Ba2Cu2HfS5 [C2/m]
functional: r2SCAN + SOC
remark: The undoped crystal's own electrons and holes change the coefficient by 10 μV/K or more up to 10¹⁹ per cm³ at 600 K and up to 10²⁰ at 900 K, and the second set's often at heavier doping and lower temperature too. Those values, of which some even have their sign reversed, hang on the gap, and on giving electrons and holes the same relaxation time. r2SCAN usually makes a gap too narrow. HSE06 gives these bands a gap of 1.07 eV
intrinsic thermopower along the most conductive direction at 300 K: -186 μV K⁻¹
intrinsic thermopower along the most conductive direction at 600 K: -200 μV K⁻¹
intrinsic thermopower along the most conductive direction at 900 K: -199 μV K⁻¹
300 K undoped thermopower along the axis of second-highest σ: -257 μV K⁻¹
600 K undoped thermopower along the axis of second-highest σ: -42 μV K⁻¹
900 K undoped thermopower along the axis of second-highest σ: 62 μV K⁻¹

KBiW2O8 [C2/c], N on O's site
functional: the study of a defect (r2SCAN, against HSE06's band edges)
defect formation enthalpy at mid-gap EF under the growth conditions most favourable to the defect: 2.44 eV

LiCaSbCl6 [P-31c]
functional: r2SCAN+rVV10
zz component of the Li electric-field-gradient tensor in its principal axis system: -0.023 ×10²¹ V/m²
Li-site field-gradient asymmetry parameter: 0.00
modulus of the lithium nuclear quadrupole coupling e²Qq/h: 0.022 MHz
highest Li NQR frequency: 0.011 MHz
zz component of the Ca electric-field-gradient tensor in its principal axis system: 0.48 ×10²¹ V/m²
Ca-site field-gradient asymmetry parameter: 0.00

Ca2PtGe3 [P6/mmm], Ga_Ge, 1 of 12 replaced
functional: HSE06
remark: doubtful: it includes the strain energy of another functional's geometry
substitutional energy: 0.2 eV

CaPdSi [P2_1/c]
functional: r2SCAN
remark: metallic, and in good metals electrons carry most of the heat
electronic thermal conductivity from the Wiedemann–Franz law at 300 K: 11 W/m-K
B/G: 1.91
P-wave velocity VP: 4.81 km/s
shear wave velocity: 2.67 km/s
average sound velocity: 2.98 km/s
θ_Debye: 329 K
lower limit of lattice thermal conductivity: 0.78 W/m-K

scheelite-type CaZnF4, Zn_Ca
functional: r2SCAN with HSE06 band edges
remark: further charges may be stable
PL FWHM (300 K, electron capture, initial charge +1): 1.00 eV

sulvanite (Cu3VS4), structure relaxed at the r²SCAN level
functional: HISS
calculated bandgap energy: 2.4 eV
observed: band gap = 1.3 eV (infrared absorption edge)

In8SbAs7 [F-43m]
functional: r2SCAN+rVV10
V/N: 29 Å3/atom

Hg2SnSiP4 [I-4]
functional: r2SCAN + SOC
remark: The undoped crystal's own electrons and holes change the coefficient by 10 μV/K or more up to 10¹⁸ per cm³ at 900 K, and the second set's often at heavier doping and lower temperature too. Those values hang on the gap, and on giving electrons and holes the same relaxation time. r2SCAN usually makes a gap too narrow. HSE06 gives these bands a gap of 1.17 eV
intrinsic Seebeck coefficient along the a axis at 600 K: -454 μV K⁻¹
intrinsic Seebeck coefficient along the a axis at 900 K: -300 μV K⁻¹
intrinsic Seebeck coefficient along the c axis at 600 K: -411 μV K⁻¹
intrinsic Seebeck coefficient along the c axis at 900 K: -264 μV K⁻¹

KAsOF4(1 1 -1) surface [P2_1/c], terminated by F (out of 3 F) over 2 F (out of 3 F) and O, from the bulk band edges
functional: HSE06
E_vac − E_VBM: 9.7 eV

BeAl2S4 [Pc]
functional: r2SCANh
magnetic moment: 0.0 Bohr magnetons per atom

YScNi2Zn [Imm2]
functional: r2SCAN
bare plasma frequency ωpl: 3.94 eV
RMS Fermi velocity: 4.26 ×10⁵ m/s
electrical resistivity times electron MFP: 14.2 ×10⁻¹⁶ Ω m²
ħω_p,min: 2.69 eV
maximum Drude plasma frequency: 5.48 eV
resistivity–mean free path product along the best axis: 8.26 ×10⁻¹⁶ Ω m²

rutile SnO2 [P4_2/mnm]
functional: r2SCAN
in-plane electron effective mass m*ab: 0.24 m_0
electron effective mass along c: 0.20 m_0
observed: electron mass = 0.299 m_e (rutile, single crystal, 7e+15 carriers per cm³, in the basal plane), electron mass = 0.234 m_e (along c, submillimetre cyclotron resonance)

LaYCo17 [R3m]
functional: r2SCAN
zz component of the La electric-field-gradient tensor in its principal axis system: 4.26 ×10²¹ V/m²
La-site field-gradient asymmetry parameter: 0.00
modulus of the lanthanum nuclear quadrupole coupling e²Qq/h: 21.2 MHz
highest La NQR frequency: 4.55 MHz
zz component of the Y electric-field-gradient tensor in its principal axis system: 3.79 ×10²¹ V/m²
Y-site field-gradient asymmetry parameter: 0.00

MgMoRuIr [F-43m]
functional: TPSS
formation energy from the elements: -0.1 eV/atom

Ba3(BO3)2 [R-3c], electrons
functional: HSE06 + SOC
S at carrier concentration 1e+18 cm⁻³ and T = 600 K: -528 μV K⁻¹
S at carrier concentration 1e+19 cm⁻³ and T = 600 K: -336 μV K⁻¹
S at carrier concentration 1e+20 cm⁻³ and T = 600 K: -187 μV K⁻¹
S at carrier concentration 1e+21 cm⁻³ and T = 600 K: -119 μV K⁻¹

MgAu2Al2 [Pmmn]
functional: r2SCAN
calculated bandgap energy: 0.0 eV

CaMg5Sb4 [P-3m1], fixed CaMg5As4 cell
functional: mBEEF
calculated bandgap energy: 0.6 eV

P63/mmc NbSe2(0001) on P63/mmc Re(0001)
functional: r2SCAN+rVV10
separation work: 2.01 J/m2
minimum distance across the interface d_min: 2.54 angstrom
ΔΦ (NbSe2 relative to Re): 0.802 eV

MgNiCu2 [P4/mmm]
functional: r2SCAN
bandwidth of hyperbolic dispersion: 0.00 eV
mean interband ε″ (800–2500 nm): 34

La4BiSb2 [I-42d]
functional: r2SCAN+rVV10
per-atom electron population of the occupied La(5d) states: 2.2
DOS-weighted average of E − EF over occupied La 5d states: -2.05 eV
per-atom electron population of the occupied La(4f) states: 0.1
DOS-weighted average of E − EF over occupied La 4f states: -1.68 eV
per-atom electron population of the occupied Bi(6s) states: 1.6
DOS-weighted average of E − EF over occupied Bi 6s states: -10.92 eV

Eu5In2Sb6 [Pbam]
functional: r2SCAN+rVV10
magnetic moment: 2.7 Bohr magnetons per atom

Al2V4O9 [C2/c]
functional: r2SCAN+U
formation energy from the elements: -2.8 eV/atom

Ca3TaN3 [Cmcm]
functional: r2SCAN
hull distance: 17 meV/atom
E_coh per atom: 5.33 eV/atom
density ρ: 4.77 g/cc
formation energy per atom including spin-orbit coupling: -1.252 eV/atom

SrMgAl [P4/nmm]
functional: HSE06
lowest zone-centre optic mode frequency (negative when imaginary): 87.53 cm-1

ZrIrP [Pnma]
functional: r2SCAN
bulk modulus: 232 GPa

YNi4Cu [Cmmm]
functional: r2SCAN
formation energy from the elements: -0.3 eV/atom

Cs2Rb2O [Pbam], (081) surface
functional: r2SCAN+rVV10
work function φ: 1.9 eV

InSnO3 [P-31m]
functional: mTASK
strong-absorption onset (α = 10 μm⁻¹): 3.769 eV
reflectivity at 589 nm: 10.17 %
n(589 nm): 1.936
extinction coefficient κ (λ = 589 nm): 0.000
n(193 nm): 1.786
extinction coefficient κ (λ = 193 nm): 0.626

a-O-Hf-Si (16.7 at.% Hf and 16.7 at.% Si, balance O), Mo_Si, site-averaged
functional: HSE06
remark: this method missed its lab check; a learned potential made the glass
vertical transition level (+2 → +1) relative to the valence band maximum: 3.45 eV
vertical trap depth below the conduction band edge for q = +2 → +1: 2.49 eV
vertical transition level (+1 → +2) relative to the valence band maximum: 0.80 eV
vertical trap depth below the conduction band edge for q = +1 → +2: 5.14 eV
vertical transition level (+1 → 0) relative to the valence band maximum: 4.55 eV
vertical trap depth below the conduction band edge for q = +1 → 0: 1.39 eV

zircon-type YAsO4 [I41/amd]
functional: r2SCAN
hole eff. mass (ab plane): 2.6 m_0
hole effective mass along the c axis: 6.5 m_0

Al in place of Ge or Si at the interface of Ge on Si(110), 1.59×10¹⁴ per cm²
functional: HSE06
total energy with the impurity replacing Si in the interior of Si minus that with it at the main interface site: 0.59 eV
site energy w.r.t. the main interface site (substitutional, 1st Ge atomic layer): 0.11 eV
energy for Ge-site substitution in the second atomic layer of Ge with respect to the main interfacial site: 0.00 eV
total energy with the impurity replacing Ge in the interior of Ge minus that with it at the main interface site: -0.07 eV